{"formula": "Y4SnAsSe2", "sg": "P2/m", "xc": "r2SCAN+rVV10", "shortest Y–As distance [Å]": 2.90, "shortest Y–Se distance [Å]": 2.93, "shortest Y–Sn distance [Å]": 2.95}
{"formula": "monoclinic C4H8N2S2", "sg": "C2/c", "case": "under 2 GPa", "xc": "PET-MAD-S 1.6+D3(BJ) (machine-learned potential)", "mean atomic volume [A^3/atom]": 8, "experimental value": "C4H8N2S2 (C2/c) at ambient pressure: volume = 9.57 Å³/atom (273 K, diffraction)"}
{"formula": "Cu2HgSiTe3S", "sg": "Cm", "xc": "r2SCAN+rVV10 shifted to the HSE06 gap", "refractive index in the long-wavelength limit": 3.27, "optical dielectric constant": 10.7, "optical constant n at 589 nm": 3.74, "Δn(λ → ∞)": 0.292, "birefringence at a wavelength of 589 nm": 0.298, "absorption threshold for vertical transitions at α = 1 μm⁻¹ [eV]": 0.99}
{"formula": "orthorhombic La2Ga4Al3", "sg": "Cmce", "xc": "r2SCAN", "formation enthalpy [eV atom⁻¹]": -0.5}